First-principles data

Compound & Space group & Functional & Remark & net magnetic moment μ [μB/atom] & experiment \\
\hline
Pd$_3$Tl$_2$S$_2$ & R-3m & r2SCAN+rVV10 & - & 0.00 & - \\
Ca$_3$Co$_2$O$_6$ & C2/m & r2SCAN meta-GGA & - & 0.00 & Ca3Co2O6 (R-3c): saturation moment per atom 0.4182 μB (single crystal, 10 K, SQUID magnetometry) \\
BaSeS & P-1 & r2SCAN+rVV10 & - & 0.00 & - \\
BaCdO$_2$ & R-3m & r2SCAN+rVV10 & - & 0.00 & - \\
MgCd$_4$Cl$_{10}$ & R-3m & r2SCAN+rVV10 & - & 0.00 & - \\
NH4CdCl3-type RbSnI$_3$ & - & r2SCAN+rVV10 & - & 0.00 & - \\
BaCO3·H2O & P21/m & r2SCAN+rVV10 & - & 0.00 & - \\
LuSeF & Cmcm & r2SCAN+rVV10 & - & 0.00 & - \\
Cs$_5$Tl$_2$Mn$_2$F$_{11}$ & Amm2 & r2SCAN+U & - & 0.00 & - \\
Tl$_2$MgPdF$_6$ & I4/mmm & r2SCAN+rVV10 & - & 0.00 & - \\
Li$_{13}$Cr$_5$O$_{18}$ & Fdd2 & r2SCAN+U+rVV10 & the magnetic order is undecided & 0.14 & - \\
Ca$_2$HgN$_2$ & I4/mmm & r2SCAN+rVV10 & - & 0.00 & - \\
rock-salt ZrC & Fm-3m & DFT (PBE) & - & 0.00 & - \\
Ag$_2$MgCl$_4$ & Cmmm & r2SCAN meta-GGA & - & 0.00 & - \\
Rh$_3$Se$_4$ & C2/m & r2SCAN meta-GGA & - & 0.00 & - \\
ZnSe & - & r2SCAN+rVV10 & - & 0.00 & - \\
WCoSi & Imma & r2SCAN meta-GGA & - & 0.00 & - \\
In$_2$GeSiO$_6$ & C2 & HSE06 hybrid DFT & - & 0.00 & - \\
Cs$_2$AgRhCl$_6$ & Fm-3m & r2SCAN+rVV10 & - & 0.00 & - \\
BaBr$_2$O$_4$ & C2/m & r2SCAN meta-GGA & - & 0.00 & - \\
monoclinic Ba$_2$CoSi$_2$O$_7$ & - & PBE+U & - & 0.00 & - \\
Tl$_4$BS$_3$Br & Cm & DFT (PBEsol) & - & 0.00 & - \\
Li$_2$IrAl & F-43m & DFT (PBE) & - & 0.00 & - \\
YSc$_2$Se$_3$Cl$_3$ & P-1 & r2SCAN+rVV10 & - & 0.00 & - \\